formula, space group, case, method, remark, result, measured
Cs2AgAsI6, Fm-3m, -, HSE06, -, "calculated lowest direct bandgap 1.79 eV; calculated energy gap including spin-orbit interaction 0.68 eV; calculated direct gap Eg,dir with spin-orbit coupling included 1.49 eV", -
calcium monoaluminate, Fd-3m, -, HSE06, -, calculated lowest direct bandgap 6.32 eV, -
Li2SmHoTe4, P2/m, -, r2SCAN+rVV10, 4f levels left out, "calculated lowest direct bandgap 1.14 eV; calculated energy gap including spin-orbit interaction 0.86 eV; calculated direct gap Eg,dir with spin-orbit coupling included 0.86 eV", -
RbTaOBr4, C2, -, HSE06, -, "calculated lowest direct bandgap 3.34 eV; calculated energy gap including spin-orbit interaction 3.09 eV; calculated direct gap Eg,dir with spin-orbit coupling included 3.13 eV", -
Ba2OTe, P4/nmm, -, HSE06, -, calculated lowest direct bandgap 1.46 eV; calculated energy gap including spin-orbit interaction 1.29 eV; ρ_calc 4.66 g/cc; formation energy ΔEcp relative to the most competing phases 210 meV atom⁻¹, "optical gap 3.0 eV (approximate value), band gap 2.93 eV (single crystal, optical absorption edge)"
Tl2YScTe4, P2/m, -, HSE06, -, "calculated lowest direct bandgap 0.76 eV; calculated energy gap including spin-orbit interaction 0.51 eV; calculated direct gap Eg,dir with spin-orbit coupling included 0.61 eV", -
ZrSnO4, Cmmm, -, HSE06, -, calculated lowest direct bandgap 3.90 eV; calculated energy gap including spin-orbit interaction 3.90 eV, -
sodium trihydrogen selenite, P2_1/c, on the r2SCAN structure, DD-r2SCANH with spin-orbit coupling, -, calculated lowest direct bandgap 7.90 eV, "optical gap 4.9 eV (single crystal, 298 K, approximate value, optical absorption edge)"
zinc ultraphosphate, P-1, -, HSE06, -, calculated lowest direct bandgap 6.90 eV, -
YMgAlS4, Imma, -, HSE06, -, calculated lowest direct bandgap 2.14 eV; calculated energy gap including spin-orbit interaction 2.12 eV, -
RbSb, P2_12_12_1, on the r2SCAN+rVV10 structure, HISS, -, calculated lowest direct bandgap 1.27 eV, band gap 0.88 eV
Li5YS4, Immm, -, HSE06, -, calculated lowest direct bandgap 3.50 eV; calculated energy gap including spin-orbit interaction 3.40 eV, -
KBa5BiZn3Ge5O19(O2), P2_1, -, HSE06, -, calculated lowest direct bandgap 4.32 eV, -
Pb3HfO8, P-42_1m, -, HSE06, -, calculated lowest direct bandgap 1.43 eV, -
Al2TeS2, I4_1md, -, HSE06, -, calculated lowest direct bandgap 3.70 eV; calculated energy gap including spin-orbit interaction 3.48 eV; ρ_calc 3.17 g/cc; formation energy ΔEcp relative to the most competing phases -13 meV atom⁻¹, -
AsSeI, P2_1/c, -, r2SCAN, -, calculated lowest direct bandgap 1.85 eV, -
Ba2InTiS5, Cmc2_1, -, r2SCAN+rVV10, -, calculated lowest direct bandgap 0.86 eV, -
Na5TlSe4, P2_1/m, -, r2SCAN+rVV10, -, calculated lowest direct bandgap 1.33 eV; calculated energy gap including spin-orbit interaction 1.28 eV, -
CaHoCuS3, Cmcm, -, HSE06, 4f levels left out, calculated lowest direct bandgap 2.44 eV, -
π-SnS, P213, no spin, r2SCANh, -, calculated lowest direct bandgap 2.05 eV; ρ_calc 4.86 g/cc, "SnS (cubic, P213): optical gap 1.51 eV (film, Cu-doped, chemical bath deposited); SnS (orthorhombic, Pnma): density 5.08 g/cm³"
AgAsS, Pnma, -, HSE06, -, calculated lowest direct bandgap 0.76 eV, -
Y3CuO6, P-1, -, HSE06, -, calculated lowest direct bandgap 2.51 eV; calculated energy gap including spin-orbit interaction 2.26 eV, -
AgTa(AsO4)2, P-3m1, -, HSE06, -, "calculated lowest direct bandgap 4.89 eV; calculated energy gap including spin-orbit interaction 4.50 eV; calculated direct gap Eg,dir with spin-orbit coupling included 4.74 eV", -
Dion–Jacobson layered perovskite rubidium calcium tantalate, -, -, HSE06, -, "calculated lowest direct bandgap 4.10 eV; calculated energy gap including spin-orbit interaction 3.67 eV; calculated direct gap Eg,dir with spin-orbit coupling included 4.03 eV", -
CsRb(IO3)2, Pm, -, HSE06, -, "calculated lowest direct bandgap 4.06 eV; calculated energy gap including spin-orbit interaction 3.98 eV; calculated direct gap Eg,dir with spin-orbit coupling included 3.98 eV", -